DFT results

Crystal; Symmetry; System; Method; Remark; Result; lab value
monoclinic GaBr; C2/m, monoclinic; -; r2SCAN+rVV10 shifted to the HSE06 gap; -; "index of refraction along b at a wavelength of 589 nm 2.81; n (λ = 589 nm, E nearly ⊥ ab) 2.16; index of refraction at 589 nm along a principal axis tilted 8° from a 2.26"; -
cubic Sn3MnBa4O12; Im-3m, cubic; at T = 600 K; r2SCAN+U; -; "lattice thermal conductivity 3.2 W/(m·K); isotope-pure lattice thermal conductivity (LTC) 3.3 W/(m·K); lattice thermal conductivity including grain-boundary scattering (100 nm grains) 2.7 W/(m·K); lattice contribution to the thermal diffusivity 1.1 mm²/s; volumetric heat capacity at constant volume 2.90 MJ/(m³ K); heat-capacity-weighted anharmonic linewidth-to-frequency ratio in percent 5.0"; -
tetragonal Na3CsS2; P-4m2, tetragonal; -; TASK; -; electron band mass 0.42 m0; -
Cd3ZnTe4; I-42m; holes; HSE06 with spin–orbit coupling; -; "maximum power factor per unit relaxation time (PF/τ) at 300 K 5.7 ×10¹⁰ W/(m K² s); maximum power factor per unit relaxation time (PF/τ) at 600 K 16 ×10¹⁰ W/(m K² s); maximum power factor per unit relaxation time (PF/τ) at 900 K 31 ×10¹⁰ W/(m K² s)"; -
orthorhombic Ru2CeCP; Cmcm, orthorhombic; -; r²SCAN; -; "theoretical density 8.47 g/cm^3; energy above the convex hull of competing phases -23 meV atom⁻¹; cohesion energy 6.25 eV per atom; density of states at the Fermi level 0.42 per eV per atom"; -
monoclinic RuCrSmSrO6; P21, monoclinic; -; r²SCAN; -; K_0 189 GPa; -
Y2AuGa7; P4mm; -; r²SCAN; -; "Im ε_inter at ħω = 3 eV 19; Im ε_inter at ħω = 5 eV 7.2"; -
monoclinic InGe; P21/m, monoclinic; -; r²SCAN; -; calculated VBM–CBM gap 0.0 eV; -
tetragonal InAg2BSe4(1 1 0) slab; I-4, tetragonal; top layer AgBSe2, then Se, from the bulk band edges; r²SCAN; -; surface electron affinity (EA) 4.8 eV; -
cubic Tl12Mn; Im-3, cubic; -; r2SCAN+rVV10; -; magnetic moment 0.3 μ_B/atom; -
orthorhombic V2O5; Pnma, orthorhombic; point defect Cr_V, direct coordinates 0.37 0.25 0.02, Wyckoff symbol 4c; r2SCAN+rVV10 with HSE06 band edges; further charges may be stable; 300 K emission peak width (FWHM) for capture of a CBM electron by the +1 charge state 0.58 eV; -
hexagonal Ni12Zr2P7; P-6, hexagonal; interstitial Ni diffusion, path: the easiest; r2SCAN on a learned potential's paths; -; diffusion barrier 2.64 eV; -
monoclinic Ag2SrBaSb2Se6; Pm, monoclinic; -; GGA-PBEsol; doubtful; harmonic mean of the directional hole effective masses 0.810 m0; -
rhombohedral ZnCu2Ni2; R-3m, rhombohedral; -; PBEsol+DMFT; -; "largest persistent d-electron local moment in the paramagnet 0.290 μB; max. instantaneous d moment 1.034 μB; mass enhancement m*/m 2.111"; -
tetragonal PbIn2F4; I4/mmm, tetragonal; -; r2SCAN+rVV10; without LO-TO splitting; ω_max(Γ) 338 cm^-1; -
PrHo3S6; P21/m; N on S's site, site 2e at 0.39 0.25 0.56; HSE; "further charges may be stable; 4f levels left out"; "charge-state transition level (0/-) referenced to the VBM 0.06 eV; charge-state transition level (0/-) under the CBM 1.73 eV"; -
tetragonal ZnLa2Ca; P4/mmm, tetragonal; -; HSE; -; "C13 16.98 GPa; C33 35.49 GPa; C44 24.32 GPa; Voigt-Reuss-Hill Poisson ratio ν_VRH 0.214; aggregate compressional wave velocity V_P 3.429 km s⁻¹; polycrystalline transverse sound velocity 2.069 km s⁻¹"; -
monoclinic Al5Ga5Ag2; C2/m, monoclinic; -; r²SCAN; -; DOS(E_F) 0.35 per eV per atom; -
a-HfO2-TiO2-SiO2 (molar ratio 77:13:10); -; -; r2SCAN+rVV10; a learned potential made the glass; mass per unit volume 8.03 g/cm^3; -
hexagonal SnGdLi; P63mc, hexagonal; 155Gd Mössbauer resonance; r²SCAN; -; ⟨δ⟩ relative to the SmPd3 source 0.47 mm/s; -
orthorhombic CrFeBeO4; Pnma, orthorhombic; -; r2SCAN+U; -; "max. atomic moment 3.97 μB; J_s 0.00 T; lowest energy among non-FM spin configurations, referenced to FM -94.7 meV per magnetic atom"; -
stronadelphite (Sr5P3O12F); -; -; r²SCAN; -; "Fröhlich α (electrons) 3.38; polaron binding energy for electrons 162 meV; electron polaron effective mass 1.0 m0; average energy of the polar longitudinal-optic modes 46 meV"; -
tetragonal Mn4ZrCaSi4; P4/mmm, tetragonal; -; PBEsol+DMFT at 600 K with a fixed double counting; -; magnetic-ion PDOS normalized to the total DOS at the poorer DMFT gap edge (0 when the gap is absent or determined by a wide band) 0.00 %; -
orthorhombic Cu2SiTe2Se; Cmc21, orthorhombic; -; r²SCAN; -; "strongest IR peak position 268 cm^-1; infrared intensity I_IR of the strongest IR-active phonon 444 km/mol; total infrared absorption intensity 1159 km/mol; ω_LO,max 371 cm^-1"; -
β-CdP2; -; -; revPBE+D3; -; calculated smallest direct band-gap energy E_g,dir 1.64 eV; band gap 2.02 eV (single crystal, 293 K)
Sr4BiMoH4; Cmmm; -; PBEsol+DMFT; -; calculated VBM–CBM gap 0.0 eV; -
La5O2NS4; C2/m; F on S's site, site 4i at 0.34 0 0.76; r2SCAN with HSE06 band edges; further charges may be stable; charge-state transition level (+/0) under the CBM 0.04 eV; -
orthorhombic CuSc3S; Cmcm, orthorhombic; -; r²SCAN; -; "modulus of elasticity in shear 43.8 GPa; Young's modulus 112 GPa; negative ratio of transverse to axial strain 0.28; theoretical density 3.94 g/cm^3; bulk modulus of elasticity 86.1 GPa; universal anisotropy index (5G_V/G_R + K_V/K_R − 6) 0.53"; -
tetragonal NiRhCaSi2; I-4m2, tetragonal; +1.2% [110] uniaxial strain; GGA-PBEsol; -; lowest optical phonon frequency at Γ (imaginary shown as negative) 174.6 cm^-1; -
SrP2; P21/c; -; HSE06 with spin–orbit coupling; -; relaxation-time-normalized electrical conductivity of the undoped crystal at 900 K 0.00083 ×10¹⁸ per Ω m s; -
orthorhombic NiCa3Si2; Pnma, orthorhombic; -; r²SCAN; -; mean atomic volume 24 Å3/atom; -
Au7Bi2; R-3m; -; r²SCAN; -; N(E_F) with SOC 0.24 per eV per atom; -